Simulation summary

InGaN₂ (space group P4̄m2), +2% equibiaxial strain in (110) | PBEsol | bulk modulus: 147 GPa
BaCa(CO₃)₂ (space group P2₁/m) | r2SCAN | bulk modulus: 64 GPa; vs observed: bulk modulus 57 GPa (barytocalcite, monoclinic, single crystal, 300 K, high-pressure single-crystal and powder XRD)
LuMgBC₂ (space group R3m) | r2SCAN | bulk modulus: 98 GPa
TlGdSe₂ (space group R3̄m) | r2SCAN | bulk modulus: 42 GPa
Al₃Pt (space group Pm3̄n) | PBEsol | bulk modulus: 137 GPa
AlBP2 (space group R3m), -0.8% uniaxial strain along [0001] | PBEsol | bulk modulus: 111 GPa
AgAl₅ (space group P2/m) | EAM (force field) | bulk modulus: 91 GPa
WMoCSi (space group P3m1) | PBEsol | bulk modulus: 287 GPa
antifluorite Mg₂Si | PBE | bulk modulus: 54 GPa; vs observed: bulk modulus 55 GPa (Voigt average from measured stiffnesses)
BaSr2Al3Si3H3 (space group R3) | PBEsol | bulk modulus: 54 GPa
hexagonal diamond Sn (space group P6₃/mmc) | PBEsol | bulk modulus: 42 GPa; vs observed: Sn (I41/amd): bulk modulus 58.2 GPa (cast)
MoP (space group I41md) | PBEsol | bulk modulus: 239 GPa; vs observed: MoP (WC-type hexagonal, P-6m2): bulk modulus 213 GPa (powder, 300 K, high-pressure synchrotron XRD)
B2 RhGa (space group Pm3̄m) | PET-OMAD-S (machine-learned potential) | bulk modulus: 188 GPa
NbCu (space group P63/mmc) | PBEsol | bulk modulus: 167 GPa
monoclinic Y₂O₃ | r2SCAN | bulk modulus: 154 GPa; vs observed: bulk modulus 155 GPa (powder, pressure-volume equation of state)
Rb (space group Im-3m) | PBEsol | bulk modulus: 3 GPa; vs observed: bulk modulus 2.5 GPa (bcc)